## AgNi2I6 (space group P-31m)
r2SCAN+U+rVV10 results
energy above hull: 35 meV/atom
states at Fermi level: 0.66 per eV per atom
unenhanced Sommerfeld coefficient: 14.04 mJ/(mol K²)
density: 5.93 g/cm³
formation energy with spin-orbit coupling: -0.208 eV/atom

## Ba2Ga3Bi2 (space group C2/m)
r2SCAN+rVV10 results
energy above hull: 88 meV/atom
cohesive energy: 3.29 eV/atom
states at Fermi level: 0.32 per eV per atom
unenhanced Sommerfeld coefficient: 5.32 mJ/(mol K²)
density: 6.88 g/cm³
formation energy with spin-orbit coupling: -0.614 eV/atom

## Pt2InBi2 (space group P21/m)
r2SCAN meta-GGA results
energy above hull: 69 meV/atom
cohesive energy: 4.01 eV/atom
states at Fermi level: 0.36 per eV per atom
unenhanced Sommerfeld coefficient: 4.25 mJ/(mol K²)
density: 12.22 g/cm³
formation energy with spin-orbit coupling: -0.283 eV/atom

## TiPd5Cu4 (space group P4/mmm)
r2SCAN meta-GGA results
energy above hull: 65 meV/atom
cohesive energy: 4.34 eV/atom
states at Fermi level: 0.41 per eV per atom
unenhanced Sommerfeld coefficient: 9.7 mJ/(mol K²)
density: 10.12 g/cm³

## 3R-LiTiS2 (space group R-3m)
r2SCAN meta-GGA results
energy above hull: 7 meV/atom
cohesive energy: 4.67 eV/atom
states at Fermi level: 0.24 per eV per atom
unenhanced Sommerfeld coefficient: 2.24 mJ/(mol K²)
density: 3.04 g/cm³

## ScZr2Pd (space group I4/mmm)
r2SCAN meta-GGA results
energy above hull: 72 meV/atom
cohesive energy: 5.26 eV/atom
states at Fermi level: 1.03 per eV per atom
unenhanced Sommerfeld coefficient: 9.68 mJ/(mol K²)
density: 6.72 g/cm³

## Y4Co4Al (space group C2/m)
r2SCAN meta-GGA results
energy above hull: 14 meV/atom
cohesive energy: 4.53 eV/atom
states at Fermi level: 0.70 per eV per atom
unenhanced Sommerfeld coefficient: 14.85 mJ/(mol K²)
density: 5.77 g/cm³

## CaCu5-type YbNi5
r2SCAN meta-GGA results
energy above hull: 0.0 meV/atom
cohesive energy: 4.42 eV/atom
states at Fermi level: 1.52 per eV per atom
unenhanced Sommerfeld coefficient: 21.48 mJ/(mol K²)
density: 9.83 g/cm³
formation energy with spin-orbit coupling: -0.220 eV/atom
measured: density 9.65 g/cm³ (CaCu5 type, X-ray density from lattice constants), formation enthalpy -125.4 kJ/mol